First-principles data

When As2 Co5 Y2 (space group P4/mmm, No. 123) (on the lattice of Y2Co5P2) is calculated with LDA, the magnetic moment is 0.0 μB/atom. When Ca2 Cr1 O6 Sb1 (space group P21/m, No. 11) is calculated with r2SCAN+U, the magnetic moment is 0.0 μB/atom. In experiments on Ca2 Cr1 O6 Sb1 (P21/c), the saturation moment per atom is 0.236 μB (powder, 5 K, magnetometry). When Cr2S3 (space group P-31c) is calculated with r²SCAN, the Curie Weiss temperature is -86 K. Measurements on Cr2S3 (P-31c) find a Curie-Weiss temperature of -525 K (trigonal, fitted over 210-1100 K). We ran r2SCAN with HSE06 band edges on S on F's site in BaTaF7 (space group Pa-3) (site 24d at 0.05 0.12 0.26) (remark: further charges may be stable) and found that its emission width at 300 K (hole capture at charge -1) is 0.73 eV. When ScNi4Bi (space group F-43m) is calculated with r²SCAN, the plasma frequency is 2.33 eV, the rms Fermi velocity is 1.67 ×10⁵ m/s, the resistivity times mean free path is 17.2 ×10⁻¹⁶ Ω m² and the spin polarisation of current is -27 %. We ran r2SCAN+rVV10 on W (110) [Im-3m] grown on BaO2 (001) [I4/mmm] (remark: this method failed a lab check: work of separation) and found that its work of separation is 4.52 J/m². When Cu6 Zn6 Zr1 (space group Immm, No. 71) is calculated with r²SCAN, the interband ε2 (0.5 eV) is 148, the interband ε2 (0.75 eV) is 99, the interband ε2 (1 eV) is 51, the interband ε2 (1.25 eV) is 33, the interband ε2 (1.5 eV) is 22 and the interband ε2 (2 eV) is 15. When Ag3 As2 Ba1 (space group C2/m, No. 12) is calculated with r²SCAN, the absorption of a small sphere in water (400 to 700 nm) is 12 μm²/μm³ and the absorption of a small sphere in water (700 to 1350 nm) is 4.8 μm²/μm³. We ran r2SCAN + SOC on Cr3 N1 Pt1 (space group P-4m2, No. 115) and found that its magnetic anisotropy constant is 11.4 MJ/m³ and its magnetic anisotropy energy is 1.5 meV per magnetic atom. We ran r²SCAN on the TiAl/InAs (001) metal-semiconductor junction and found that its interface energy is 0.31 J/m². When the 193Ir Mössbauer resonance in Ir1 La2 Pd3 Sn4 (space group P-4m2, No. 115) is calculated with r²SCAN, the isomer shift against Ir metal (Ir) is -0.29 mm/s. We ran r²SCAN on B6 Ce1 Co12 (space group R-3m, No. 166) and found that its log moment slope with log volume is 1.44 and its hydrostatic bulk modulus is 221 GPa. We ran r²SCAN on Mg5 Zr7 (space group Cm, No. 8) and found that its resistivity times mean free path along worst axis is 49.2 ×10⁻¹⁶ Ω m². When the Ga2 Mn1 Ni9 (001) surface (space group P4/mmm, No. 123) is calculated with r²SCAN, the surface energy is 2.1 J/m2. We ran r2SCAN+rVV10 on Mg5O(OH)8 (space group P-3m1) and found that its bulk modulus is 64 GPa. When chalcopyrite-type ZnGeP2 (-1% biaxial strain in the (110) plane) is calculated with HSE06, the volume is 20 Å³/atom. Experimentally, unstrained ZnGeP2 (I-42d) has a volume of 20.05 Å³/atom (diffraction). When Na6 S4 Zn1 (space group P63mc, No. 186) is calculated with r2SCAN + SOC, the valence spin splitting is 0.00 meV and the conduction spin splitting is 0.00 meV. When the As2 Mg1 Zn2 (10-12) surface (space group P-3m1, No. 164) is calculated with r²SCAN, the surface energy is 0.6 J/m2. We ran PBE0 on an O–O defect pair (O_i–O_i) in alpha-quartz SiO2 (remark: O_i–O_i(-3) is lower with its parts further apart; O_i–O_i(-3) may not be converged) and found that its transition level above valence band (-2/-3) is 7.46 eV. When Ge1 Nb2 S1 Te1 (space group P3m1, No. 156) is calculated with TASK, the density of states within about 0.2 eV of the Fermi level is 0.418 states/eV per atom. When Cd1 P4 (space group P21/c, No. 14) (at 300 K) is calculated with r²SCAN, the lattice thermal conductivity is 1.2 W/(m K), the isotopically pure lattice thermal conductivity is 1.2 W/(m K), the lattice thermal conductivity in 100 nm grains is 1.1 W/(m K), the lattice thermal diffusivity is 0.69 mm²/s, the isochoric heat capacity is 1.73 MJ/(m³ K) and the heat capacity weighted anharmonic linewidth percent of frequency is 5.5. When Al4 C6 Zr3 (space group R-3m, No. 166) (at 300 K) is calculated with r²SCAN, the cubic forces at classical thermal displacements percent of harmonic is 12, the four phonon percent of heat carrying phonons scattering is 3 and the tunnelling percent of conductivity is 1. When p-type transport in Cu1 In3 P2 S2 (space group P-4m2, No. 115) is calculated with r2SCAN + SOC (remark: The undoped crystal's own electrons and holes change the coefficient by 10 μV/K or more up to 10¹⁸ per cm³ at 300 K, up to 10¹⁹ at 600 K and up to 10²⁰ at 900 K, and the second set's often at heavier doping and lower temperature too. Those values, of which some even have their sign reversed, hang on the gap, and on giving electrons and holes the same relaxation time. r2SCAN usually makes a gap too narrow. HSE06 gives these bands a gap of 1.02 eV), the highest power factor over relaxation time (300 K) is 12 ×10¹⁰ W/(m K² s), the highest power factor over relaxation time (600 K) is 25 ×10¹⁰ W/(m K² s) and the highest power factor over relaxation time (900 K) is 37 ×10¹⁰ W/(m K² s). We ran PBEsol on RbReCl6 (space group R-3) (+0.5% biaxial strain in the (10-10) plane) and found that its calculated band gap is 0.0 eV. When Ba1 Cu9 Si4 (space group I4/mcm, No. 140) is calculated with r²SCAN, the calculated band gap is 0.0 eV. When YH2 (111) [Fm-3m] grown on Al2O3 (0001) [R-3c] is calculated with r2SCAN+rVV10 (remark: this method failed a lab check: work of separation), the work of separation is 1.01 J/m². When Ba2SrCaSe4 (space group P2/m) (at 600 K) is calculated with r2SCAN+rVV10, the median free path (heat carriers) is 18 nm, the median speed (heat carriers) is 2.0 km/s and the median lifetime (heat carriers) is 8.6 ps. When ZnGa2Se2Te2 (space group P1) is calculated with PBEsol (remark: doubtful), the mean electronic relative permittivity is 9.639 and the long-wavelength refractive index (mean over directions) is 3.105. When Ac2 N7 P3 (space group C2/c, No. 15) is calculated with r²SCAN, the field gradient Vzz (Ac) is 23.5 ×10²¹ V/m² and the field gradient's asymmetry (Ac) is 0.15. We ran r²SCAN on In2 Ir1 La5 (space group Pbam, No. 55) and found that its interband ε2 (0.5 eV) is 75, its interband ε2 (0.75 eV) is 48, its interband ε2 (1 eV) is 32, its interband ε2 (1.25 eV) is 27, its interband ε2 (1.5 eV) is 21 and its interband ε2 (2 eV) is 17. When Cd2 Cl12 Tl5 (space group C2/m, No. 12) is calculated with r2SCAN+rVV10, the volume is 28 Å³/atom. We ran r²SCAN on a 2D sheet of Hg1 I2 and found that its electron affinity is 4.4 eV.